Calculated properties

When Sr3Ga2As4 (No. 15) is calculated with r2SCAN (remark: without LO-TO splitting), the ω_max(Γ) is 238 cm⁻¹.
When beta-platinum dioxide (temperature: 600, doping: 21) is calculated with a constant relaxation time in r2SCAN with spin-orbit coupling, the n-type Seebeck coefficient S (CRTA, n = 10²¹ cm⁻³, T = 600 K) is -237 μV/K and the p-type Seebeck coefficient S (CRTA, p = 10²¹ cm⁻³, T = 600 K) is 226 μV/K.
We ran r2SCAN+rVV10 on KAlGe3O8 (No. 84) and found that its shear modulus μ is 74 GPa and its Young's modulus E is 196 GPa.
We ran PBEsol on GaAl2SbAs2 (No. 119) and found that its elastic stiffness constant C13 is 47.26 GPa, its elastic stiffness constant C33 is 97.03 GPa, its elastic stiffness constant C44 is 44.50 GPa, its Voigt-Reuss-Hill Poisson ratio ν_VRH is 0.265, its estimated Vickers hardness (empirical correlation) is 5.365 GPa and its longitudinal wave speed cL in a polycrystal is 5.028 km s⁻¹.
We ran r2SCAN+rVV10 on TaO2(CNO) (No. 12) and found that its E_f is -1.28 eV/atom.
When Nb2GeB2 (No. 187) is calculated with r2SCAN with the coupling to phonons, the linear specific heat coefficient at the r2SCAN level is 5.96 mJ/(mol K²).
Experiment gives Ga0.25Al0.75N (alloy, P63mc) an electron mobility of 26 cm²/(V s) (film, 5.6e+18 carriers per cm³, n-type, Si-doped). When ordered Ga0.25Al0.75N (No. 121) (biaxially strained by -3% in the (100) plane) is calculated with PBEsol on HSE06 bands + spin-orbit coupling, the directionally averaged electron mobility at 300 K is 471.7 cm²/(V s), the mean electron mobility in the plane of strain at 300 K is 445.9 cm²/(V s), the μe at 300 K (⊥ strained plane) is 523.2 cm²/(V s), the p-type carrier mobility at 300 K (orientational average) is 45.12 cm²/(V s), the in-plane averaged hole mobility μh (strained plane, T = 300 K) is 51.99 cm²/(V s) and the μh,⊥ (⊥ to strained plane, T = 300 K) is 31.39 cm²/(V s).
We ran r2SCAN+rVV10 on a 2D sheet of Janus SnSSe (No. 156) (3L) and found that its cleavage energy Ecl is 0.29 J m⁻².
We ran PBE on Li2GaAlS4 (I-4) and found that its atomic volume is 20.3 Å³/atom.
We ran r2SCAN+rVV10 on LiMg(CN2)(N3) (P2/m) and found that its crystallographic density Dx is 2.21 g cm⁻³, its energy above the lowest-energy combination of other phases is 82 meV atom⁻¹ and its cohesive energy per atom is 4.87 eV/atom.
In the lab, Sc3TlB (Pm-3m) shows a volume of 18.47 Å³/atom (diffraction). When Sc3TlB (No. 221) is calculated with r2SCAN, the atomic volume is 20.4 Å³/atom.
When Na2MgGeS4 (Pc) is calculated with r2SCAN+rVV10, the crystallographic density Dx is 2.60 g cm⁻³ and the cohesive energy per atom is 3.70 eV/atom.
We ran r2SCAN on NbWSi4 (No. 65) and found that its wavenumber of the lowest-lying optical phonon at the Brillouin zone centre (negative if imaginary) is 171.8 cm⁻¹.
We ran r2SCAN+D4 on NbBr2Cl2 (Immm) and found that its E_f is -1.35 eV/atom.
We ran LDA on K2NiF4-type barium orthostannate (at 3 GPa) and found that its computed minimum direct band gap is 3.285 eV.
When Cs2NiMnF6 (R-3m) is calculated with r2SCAN, the crystallographic density Dx is 5.01 g cm⁻³, the energy above the lowest-energy combination of other phases is 7 meV atom⁻¹ and the cohesive energy per atom is 4.24 eV/atom.
We ran r2SCAN on V-phase Sc2AlSi2 and found that its solar-weighted absorptance of a planar surface is 47 %, its plasmonic quality factor −ε1/ε2 at 633 nm is 0.00, its reflectance at 633 nm is 50 %, its visible light transmittance of a film 10 nm thick is 18 %, its reflectance difference between polarizations at 633 nm is 5 points and its mean interband contribution to Im ε between 800 and 2500 nm is 26.0.
Experiment gives ZnO (P63mc) an electronic permittivity of 3.72 (2H). When zincite (zinc oxide) is calculated with r2SCAN, the ε∞ is 4.37, the lowest zone-centre optical mode frequency is 92 cm⁻¹, the highest Γ-point phonon frequency including LO–TO splitting is 567 cm⁻¹ and the mean polar phonon frequency is 389 cm⁻¹.
When RuRhAl2 (No. 123) is calculated with PBE, the E_f is -0.87 eV/atom.
We ran r2SCAN+rVV10, from the optical spectrum on Hg2CdSbF6 (No. 162) and found that its ħω_p (Drude) is 5.02 eV.
When LiCaSb (No. 62) is calculated with r2SCAN, the K0 is 38 GPa.
We ran PBEsol on WSi2C3 (No. 119) and found that its elastic stiffness constant C33 is 381.5 GPa, its elastic stiffness constant C44 is 85.82 GPa, its Voigt-Reuss-Hill Poisson ratio ν_VRH is 0.329, its longitudinal wave speed cL in a polycrystal is 7.094 km s⁻¹, its transverse elastic wave velocity in the polycrystal is 3.583 km s⁻¹ and its Debye temperature ΘD from the average sound velocity is 534.2 K.
We ran LDA on rock-salt TiN (Fm-3m) and found that its density of states within about 0.4 eV of the Fermi energy is 0.384 states/eV per atom.
When SrPtSb (P-6m2) is calculated with r2SCAN, the wavenumber of the lowest-lying optical phonon at the Brillouin zone centre (negative if imaginary) is 74.67 cm⁻¹.